Simulation summary

Na4CaBi2 [R-3m] was studied in r2SCAN+rVV10, where its static dielectric constant equals 18.
LuPt [Pm-3m, #221] was studied in PBEsol, where its volume equals 19 Å³ per atom.
Al2TaTi [P4/mmm, #123] was studied in PBEsol, where its density equals 7.300 g/cm³, its mean distance to the nearest neighbour equals 2.807 Å, its lattice constant a equals 2.807 Å, its lattice constant c equals 8.165 Å and its mean distance from the Ta site to its 12 nearest neighbours equals 2.846 Å.
Within r²SCAN, cubic MgO6Pb2Te is found to have a volume of 13 Å³ per atom. Measurements on it find a volume of 12.79 Å³/atom (diffraction).
Ge3La2Pt3Th [Amm2, #38] was studied in r²SCAN, where its density equals 10.65 g/cm³, its cohesive energy equals 5.90 eV/atom and its states at Fermi level equals 0.717 per eV per atom.
Within r²SCAN, C2Os [Pmmn, #59] is found to have a formation energy of 0.9 eV per atom.
huntite C4CaMg3O12 was studied in PBE, where its density equals 2.78 g/cm³, its energy above competing phases equals 4 meV/atom and its cohesive energy equals 5.86 eV/atom. As measured, it has a density of 2.88 g/cm³ (huntite, 299 K, X-ray).
Within r²SCAN, As3Ni2Y [I4/mmm, #139] is found to have a volume of 18 Å³ per atom.